Computed values

rhombohedral Y2O3 (R-3c) by r2SCAN, from the elastic constants → polycrystalline longitudinal sound velocity 6.78 km s⁻¹, polycrystalline shear wave velocity v_s 3.60 km s⁻¹, Θ_D (elastic) 489 K; vs observed: Y2O3 (Ia-3): longitudinal speed of sound 6.88 km/s (at room temperature, by a pulse-echo method, on a polycrystal), transverse speed of sound 3.712 km/s (polycrystal, 99.7% dense, ultrasonic), Debye temperature 451 K
marcasite FeS2 by r2SCAN+rVV10, from the elastic constants → polycrystalline longitudinal sound velocity 8.35 km s⁻¹, polycrystalline shear wave velocity v_s 5.29 km s⁻¹, Θ_D (elastic) 727 K; vs observed: FeS2 (Pa-3): Debye temperature 637 K (calorimetric, from liquid-helium-range heat capacity); FeS2 (pyrite, Pa-3): longitudinal speed of sound 8.021 km/s, transverse speed of sound 5.166 km/s
CaLu2O4 (Fd-3m) by r2SCAN, from the elastic constants → polycrystalline longitudinal sound velocity 5.25 km s⁻¹, polycrystalline shear wave velocity v_s 2.68 km s⁻¹, Θ_D (elastic) 360 K